{"formula": "BaLa2Se3", "sg": "P-3m1", "xc": "PBEsol", "electron-phonon resistivity at 300 K [μΩ cm]": 31.5}
{"formula": "MoTa2", "sg": "C2/m", "xc": "r2SCAN", "electron-phonon resistivity at 300 K [μΩ cm]": 13.3}
{"formula": "GaSnSr", "sg": "P3m1", "xc": "r2SCAN", "electron-phonon resistivity at 300 K [μΩ cm]": 79.5}
{"formula": "CaCu2Ge2", "sg": "I4/mmm", "xc": "r2SCAN", "electron-phonon resistivity at 300 K [μΩ cm]": 10.0}
{"formula": "Os", "sg": "P63/mmc", "xc": "PBEsol with spin–orbit coupling", "electron-phonon resistivity at 300 K [μΩ cm]": 7.7, "measured": "resistivity 8.1 μΩ cm (polycrystal, 273 K, handbook value)"}
{"formula": "La2Pt", "sg": "I4/mcm", "case": "in the unit cell of La2Ni", "xc": "r2SCAN", "electron-phonon resistivity at 300 K [μΩ cm]": 94.5}
{"formula": "N3TaVZr", "sg": "P3", "xc": "r2SCAN", "electron-phonon resistivity at 300 K [μΩ cm]": 60.4}
{"formula": "IrMgNd4", "sg": "F-43m", "xc": "r2SCAN", "electron-phonon resistivity at 300 K [μΩ cm]": 190.0}